With a hybrid's calculation of manganese's light (HSE06 ΔSCF on r2SCAN+U's structure, scaled to measurement), we obtain for orthorhombic thallium calcium bromide (Cmcm) an emission energy Eem of Mn²⁺ of 2.12 eV.
Calculations on orthorhombic Li2Cu3Ni3 (Fmmm) with GGA-PBEsol (remark: doubtful: the cell and its end members may not have kept one structure) yield an excess enthalpy over a mechanical mixture of Pm-3m LiCu3 and Pm-3m LiNi3 of 6.480 meV atom⁻¹.
Calculations on monoclinic Mg2Ag2Al (C2/c) with r²SCAN yield a ρλ along the worst axis of 15.6 ×10⁻¹⁶ Ω m².
Calculations on triclinic CuMoF6 (P-1) with PBEsol+U yield a total (electronic + ionic) dielectric constant of 7.2.
With GGA-PBEsol, we obtain for MgB7 (Imma) a volume of 7.8 Å³ per atom. As measured, MgB7 (Imma) has a volume of 7.95 Å³/atom (293 K, diffraction).
With r²SCAN, we obtain for a-HfSiO4 covered by crystalline W3AlC4, with 2 O/nm² at the interface (remark: a learned potential made the glass; this method failed its lab check) an effective work function (EWF) of 4.963 eV.
With HSE, we obtain for trigonal CeYGa2Br2 (P3m1) a computed bandgap energy of 0.00 eV.
Calculations on Cs2SbCl6 (I41/amd) with r²SCAN yield an ε∞ (r2SCAN) of 4.35.
Calculations on monoclinic La2HgS4 (C2/m) with r2SCAN+rVV10 yield an effective electron mass at 8° to the c direction of 0.68 m₀, a b-axis electron effective mass of 1.1 m₀ and an electron effective mass at 8° from the normal to the bc plane of 4.9 m₀.
With DFT-LDA, we obtain for monoclinic Sn2MnTe4 (C2/m) (moments aligned ↑↑↓) a computed bandgap energy of 0.00 eV.
Calculations on rhombohedral Zn2NiSeO6 (R3) (temperature: 300, grain: 20) with HSE yield a relative contribution of four-phonon processes to the scattering of heat-carrying modes at room temperature, from the Boltzmann transport equation with HSE06 of 9.0 % and a MFP below which phonons contribute 50% of κ_lat at room temperature (HSE06, BTE) of 41.9 nm.
Calculations on monoclinic La3Mg2Sb6 (C2/m) with r2SCAN+rVV10 yield a centroid of the occupied Sb 5p PDOS (EF = 0) of -2.52 eV.
With r²SCAN, we obtain for orthorhombic Ba3Lu2O6 (Cmce) a shear modulus μ of 42 GPa and a Young's modulus E of 110 GPa.
Calculations on tetragonal InAl3Sb4 (I-42m) with r²SCAN yield a density ρ of 4.61 g/cm³, an energy above the lowest-energy combination of other phases of 3 meV atom⁻¹ and a crystal binding energy relative to isolated atoms of 3.18 eV/atom.
With r²SCAN, we obtain for a neutral Nb vacancy in NbSiSb (P4/nmm) (Nb-rich) a defect formation energy of 2.96 eV.
Calculations on tetragonal MgZn2O3 (I-4m2) with rigid-ion Morse (force field) yield a volume of 11.8 Å³ per atom.
With r2SCAN+rVV10 with HSE06 band edges, we obtain for a Zn vacancy in tetragonal MgCdZn2Se4 (I-42m) (in the growth environment that most promotes this defect) (remark: further charges may be stable) a formation energy for EF in the middle of the band gap of 1.56 eV.
Calculations on a Cu-on-Bi antisite defect in orthorhombic BiCuS2 (Pnma) with r2SCAN+rVV10 with HSE06 band edges (remark: further charges may be stable) yield an acceptor level (0/-1) above Ev of 0.01 eV, an acceptor level (0/-1) below Ec of 1.29 eV, a double acceptor level (-1/-2) above Ev of 0.19 eV and a double acceptor level (-1/-2) below Ec of 1.11 eV.
With DD-PBE0, we obtain for a neutral Cd-on-Mg antisite (site 1 of 3) in Mg3Cd3S4Te2 (Pm) (48-atom cell) a computed maximum bandgap in the neighbourhood of the Fermi energy of 2.129 eV and a computed HOMO-LUMO energy gap ΔEHL of 2.129 eV.
With HSE06 + SOC, we obtain for orthorhombic TaNiTe5 (Cmcm) a 300 K intrinsic carrier concentration of 2.9e+21 cm⁻³, a 600 K intrinsic carrier concentration of 2.9e+21 cm⁻³ and a 900 K intrinsic carrier concentration of 3e+21 cm⁻³.
With r²SCAN, we obtain for monoclinic potassium carbodiimide (C2/m) a shear modulus μ of 14 GPa and a Young's modulus E of 37 GPa.
Calculations on wurtzite-kesterite Ag2ZnSiS4 with GGA-PBEsol yield an effective mass of electrons of 0.19 m₀.
With GGA-PBEsol, we obtain for cubic SrGeBr6 (Fm-3m) a volume of 40.7 Å³ per atom.
Calculations on rhombohedral Mg4PtZn2 (R-3m) with r²SCAN yield an average net Bader charge per Mg atom of 1.52 e, an average net Bader charge per Pt atom of -2.75 e and an average net Bader charge per Zn atom of -1.66 e.
Calculations on cubic HfO2(110) with a cubic ZnFe2O4(110) overlayer with r2SCAN+rVV10 with HSE06 band edges yield a valence band lineup (film measured from the substrate) of 0.14 eV and a conduction band lineup (film measured from the substrate) of -2.41 eV.
With optB86b-vdW, we obtain for Se replacing Br in tetragonal KHBr2 (I4/mcm) (1 out of 16) a net μ_spin per cell of 1 μ_B and a largest on-site spin moment of 0.462 μ_B.
Calculations on rhombohedral Li2TaBiO6 (R3) with HSE yield a cell length a of 5.202 Å, a cell parameter along the c axis of 13.97 Å, a density ρ of 7.606 g/cm³ and an average nearest-neighbour interatomic distance of 1.970 Å.
With r²SCAN, we obtain for tetragonal LaHf2Rh2 (I4/mmm) an average net Bader charge per La atom of 1.39 e, an average net Bader charge per Hf atom of 1.28 e and an average net Bader charge per Rh atom of -1.97 e.
With SCAN+rVV10, we obtain for tetragonal Cu2VS4 (P-42m) an E_f of -0.63 eV/atom.
Calculations on Li2Ni2PtO6 (C2/m) with r2SCAN+U yield a NN Ni–O separation of 1.88 Å, a NN Pt–O separation of 2.00 Å and a NN Li–O separation of 2.02 Å.
Calculations on orthorhombic BaCu4As2 (Cmmm) (15 GPa) with r²SCAN yield a lowest zone-center optical phonon frequency (negative if imaginary) of 50.33 cm-1.
With r2SCAN+rVV10, we obtain for monoclinic PdTiTe2 (P2_1/c) a Vzz at the Pd nucleus of 7.29 ×10²¹ V/m², an asymmetry parameter of the electric field gradient at Pd of 0.16, a magnitude of the Pd quadrupole coupling constant of 116 MHz, a highest NQR transition frequency for Pd of 34.7 MHz, a Vzz at the Ti nucleus of 3.38 ×10²¹ V/m² and an asymmetry parameter of the electric field gradient at Ti of 0.89.